With MS2, we obtain for portlandite Ca(OH)₂ a polycrystalline shear modulus G of 20.2 GPa, a Young's modulus of a randomly oriented polycrystal of 50.7 GPa, a ν (polycrystalline) of 0.258, a C11 of 104 GPa, a C12 of 33.7 GPa and a C13 of 10.0 GPa. Experimentally, it has a shear modulus of 20.9 GPa (single crystal, Brillouin scattering), a Young's modulus of 52.2 GPa (single crystal, Brillouin scattering), a Poisson's ratio of 0.23 (single crystal, Brillouin scattering), a C11 of 102 GPa (portlandite, single crystal, Brillouin spectroscopy), a C12 of 30.2 GPa (single crystal, Brillouin scattering) and a C13 of 8.4 GPa (portlandite, single crystal, Brillouin spectroscopy).
Calculations on LiAlSi₂O₆ (C2/c) with MS2 yield a polycrystalline shear modulus G of 83.6 GPa, a Young's modulus of a randomly oriented polycrystal of 211 GPa, a ν (polycrystalline) of 0.260, a C11 of 228 GPa, a C12 of 96.7 GPa and a C13 of 107 GPa. Measurements on it find a shear modulus of 72 GPa (spodumene, single crystal, 298 K, isotropic aggregate value) and a Poisson's ratio of 0.26 (spodumene, isotropic Voigt-Reuss-Hill average from single-crystal elastic constants). Measurements on LiAlSi2O6 (keatite type, P41212) find a Young's modulus of 118 GPa (ceramic).